| crystal | space group | system | method | remark | computed band gap [eV] | experimental value |
|---|---|---|---|---|---|---|
| Rh₂InGa₂ | P4/mbm | - | r²SCAN | - | 0.00 | - |
| C40 NbSi2 | P6222 | - | GGA-PBEsol | - | 0.00 | band gap = 0 eV (a metal, no gap) |
| ceria (CeO₂) | - | r2SCAN-optimized structure | r2SCANh | - | 3.09 | band gap = 3.19 eV |
| Pb6CdS7 | I4/mmm | - | GGA-PBEsol | - | 0.46 | - |
| Ta₂W₂S₇Te | P3m1 | - | r2SCAN+D3(BJ) | - | 0.00 | - |
| Li2InGaSe4 | I-4 | - | SCAN+rVV10 | - | 2.34 | - |
| NH₄MnBr₃ | P6₃ | - | HSE | - | 4.70 | - |
| InSb₂Se₄Br | C2/m | - | HSEsol | - | 1.56 | band gap = 1.35 eV (UV-vis diffuse reflectance) |
| SrPaMo₂O₈ | I-4 | - | HSE | - | 1.39 | - |
| AgIn₀.₆₅Al₀.₃₅Te₂ | I-42d | random substitutional alloy | HSE | - | 1.32 | - |
| CsGaThS₄ | P2₁/m | - | HSE | - | 3.05 | - |
| GaAl3O6 | P-1 | - | HSE | - | 5.77 | GaAl3O6 (alloy, R-3c): band gap = 7.88 eV (film, XPS energy-loss onset) |
| Cs₄AuH₃ | Fmmm | - | MS0 | - | 2.09 | - |
| In₄GaP₂Sb₃ | R3m | (0001)-plane biaxial strain: +2.4%, cell clamped out of plane | PBE0-1/3 | - | 0.90 | - |
| Sr₂SeS | R3m | - | HSE | - | 3.28 | - |
| C₃₄H₁₆ | P2₁/c | (001)-plane biaxial strain: -2.25%, cell clamped out of plane | RS-DDH | doubtful: the step to a band edge, which was taken from another method's bands, may not hold here | 2.61 | - |